| compound | symmetry | system | functional | remark | result | measured |
|---|---|---|---|---|---|---|
| amorphous Ge38Ga29Se33 | - | - | r²SCAN+rVV10 | a learned potential made the glass; this method failed its lab check; its conductivities tend to be low | Allen-Feldman thermal conductivity at 300 K 0.301 W m⁻¹ K⁻¹; thermal diffusivity a (T = 300 K) 0.187 mm²/s | - |
| Mg3Zn3S2Te2Se2 | Cm | - | r2SCAN meta-GGA | - | effective mass of electrons 0.19 m_e | - |
| Ni<sub>2</sub>SiO<sub>4</sub> spinel | - | platinum-for-nickel substitution (Pt<sub>Ni</sub>), 1 out of 8 | r²SCAN+rVV10 | - | calculated maximum bandgap in the neighbourhood of the Fermi energy 0.843 eV; calculated HOMO-LUMO energy gap ΔE<sub>HL</sub> 0.843 eV | - |
| Y<sub>5</sub>Sc<sub>4</sub>Ga<sub>4</sub> | I4/m | - | Meep, on r²SCAN | - | wire-grid polarisation extinction ratio for 193 nm light 19.0 dB; wire grid polarizer transmission (193 nm) 30 % | - |
| Li<sub>5</sub>PS | P4/mmm | - | r2SCAN meta-GGA | - | effective mass of electrons 0.51 m_e | - |
| Rb3AgCo2Cl8 | P-3m1 | - | r²SCAN+U+rVV10 shifted to the HSE06 gap | - | photon energy at which the direct absorption coefficient reaches 1 μm⁻¹ 4.38 eV; calculated onset–gap separation (E<sub>onset</sub> − E<sub>gap</sub>) 0.37 eV; photon energy at which the direct absorption coefficient reaches 10 μm⁻¹ 4.67 eV; α<sub>dir</sub>(589 nm) 0.00 per μm; ideal solar cell efficiency for a 0.5 μm thick absorber with direct absorption only 0.0 % | - |
| AgCrSe<sub>2</sub> | R3m | - | r2SCAN meta-GGA | - | mean phonon frequency ⟨ω⟩ for Ag atoms 59 1/cm; mean phonon frequency ⟨ω⟩ for Cr atoms 219 1/cm; mean phonon frequency ⟨ω⟩ for Se atoms 156 1/cm | - |
| SrGe<sub>7</sub>P<sub>12</sub> | R-3 | - | r2SCAN meta-GGA | - | F<sub>vib</sub>(50 K) 44 meV atom⁻¹; F<sub>vib</sub>(100 K) 41 meV atom⁻¹; F<sub>vib</sub>(200 K) 26 meV atom⁻¹; F<sub>vib</sub>(298 K) 2 meV atom⁻¹; F<sub>vib</sub>(600 K) -112 meV atom⁻¹; F<sub>vib</sub>(1000 K) -322 meV atom⁻¹ | - |
| RbKCd<sub>2</sub>Cl<sub>4</sub>Br<sub>2</sub> | I4/mmm | - | MS2 | - | directionally averaged hole effective mass (harmonic mean) 0.529 m_e | - |
| CrB-type PrNi | - | - | vdW-DF-cx | - | E<sub>form</sub> -0.29 eV atom⁻¹ | formation enthalpy = -56.19 kJ/mol, or -0.2912 eV/atom (powder, high-temperature direct synthesis calorimetry) |
| β-AlGaO<sub>3</sub>/β-AlGa<sub>0.75</sub>In<sub>0.25</sub>O<sub>3</sub> heterostructure grown on β-Al<sub>1.5</sub>Ga<sub>0.5</sub>O<sub>3</sub>(010) | - | - | a dielectric-dependent hybrid+SOC | - | CBO (β-AlGa0.75In0.25O3 relative to β-AlGaO3) -0.590 eV; calculated E<sub>g</sub>(β-AlGaO<sub>3</sub>) 6.500 eV; calculated E<sub>g</sub>(β-AlGa0.75In0.25O3) 5.974 eV | - |
| Sc<sub>6</sub>IrSe<sub>2</sub> | P-62m | - | r2SCAN meta-GGA | - | Sc-3d N(E<sub>F</sub>) per eV per Sc atom 1.13; Ir-5d N(E<sub>F</sub>) per eV per Ir atom 0.46; Se-4p N(E<sub>F</sub>) per eV per Se atom 0.046 | - |
| In<sub>2</sub>Cu<sub>3</sub>SnSb<sub>3</sub> | Cm | uniaxial [010] strain of +3%, laterally clamped | PET-MAD-S 1.6 (machine-learned potential) | - | total energy per atom referenced to zero strain 4.905 meV atom⁻¹; longitudinal stress in uniaxial tension (+) or compression (−) 2.228 GPa | - |
| RbTlSnS3 | Cmcm | - | r²SCAN+rVV10 | - | Rb-site V<sub>zz</sub> 1.50 ×10²¹ V/m²; asymmetry parameter of the electric field gradient at Rb 0.15; absolute value of eQV_zz/h at the rubidium nucleus 4.84 MHz; frequency of the uppermost Rb NQR line 2.43 MHz; Tl-site V<sub>zz</sub> 1.43 ×10²¹ V/m²; asymmetry parameter of the electric field gradient at Tl 0.18 | - |
| MnAlO4 | I41md | - | r²SCAN+U | - | Mn-site V<sub>zz</sub> -2.45 ×10²¹ V/m²; asymmetry parameter of the electric field gradient at Mn 0.49; absolute value of eQV_zz/h at the manganese nucleus 19.5 MHz; frequency of the uppermost Mn NQR line 5.62 MHz; Al-site V<sub>zz</sub> 0.58 ×10²¹ V/m²; asymmetry parameter of the electric field gradient at Al 0.46 | - |
| Ca2RuNi2 | Immm | - | AM05 | - | E<sub>form</sub> 0.04 eV atom⁻¹ | - |